First-principles data

According to HSE06, CsPaOBr4 (space group C2/m) has a computed direct band gap of 3.84 eV, a computed band gap in the presence of spin-orbit coupling of 3.40 eV and a computed minimum vertical band gap in the presence of SOC of 3.62 eV.
At the HSE06 level, BiO<sub>6</sub>PtSr<sub>2</sub> (space group C2/m, no. 12) shows a computed direct band gap of 1.85 eV.
At the HSE06 level, Au<sub>2</sub>BaO<sub>4</sub> (space group I4<sub>1</sub>/a, no. 88) shows a computed direct band gap of 3.13 eV, a computed band gap in the presence of spin-orbit coupling of 3.02 eV and a computed minimum vertical band gap in the presence of SOC of 3.02 eV.
According to HSE06, CoO<sub>6</sub>RhSr (space group P1, no. 1) has a computed direct band gap of 1.54 eV.
According to HSE06, Mg<sub>4</sub>N<sub>12</sub>P<sub>6</sub>Se (space group I-43m, no. 217) has a computed direct band gap of 6.30 eV and a computed band gap in the presence of spin-orbit coupling of 6.27 eV.
According to HSE06, Cl<sub>8</sub>Fr<sub>3</sub>Pu<sub>2</sub> (space group P-1, no. 2) has a computed direct band gap of 0.58 eV.
According to HSE06, CuF<sub>4</sub>Ni (space group Pc, no. 7) has a computed direct band gap of 4.54 eV.
According to HSE06, InO<sub>6</sub>Sr<sub>2</sub>Ta (space group Fm-3m, no. 225) has a computed direct band gap of 5.96 eV, a computed band gap in the presence of spin-orbit coupling of 5.89 eV and a computed minimum vertical band gap in the presence of SOC of 5.89 eV. In experiments on InO6Sr2Ta (P21/c), the band gap is 3.84 eV (powder, diffuse reflectance).
According to HSE06, 2,3-dihydroxybutanedioic acid (C<sub>4</sub>H<sub>6</sub>O<sub>6</sub>) (space group P2<sub>1</sub>, no. 4) has a computed direct band gap of 6.12 eV and a computed band gap in the presence of spin-orbit coupling of 6.11 eV.
At the HSE06 level, Ti2(PO4)2(SO4) (space group Cc) shows a computed direct band gap of 4.42 eV and a computed band gap in the presence of spin-orbit coupling of 4.38 eV.
According to HSE06, LiHfPtTl (space group F-43m) has a computed direct band gap of 2.24 eV and a computed band gap in the presence of spin-orbit coupling of 1.30 eV.
According to r2SCANh, HfN<sub>6</sub>Ti<sub>2</sub>Zn<sub>3</sub> (space group P31m, no. 157) has a computed direct band gap of 2.69 eV, a computed band gap in the presence of spin-orbit coupling of 2.39 eV, a ρ<sub>calc</sub> of 6.94 g/cm^3 and a signed distance to the hull of all other phases (positive above) of 38 meV atom⁻¹.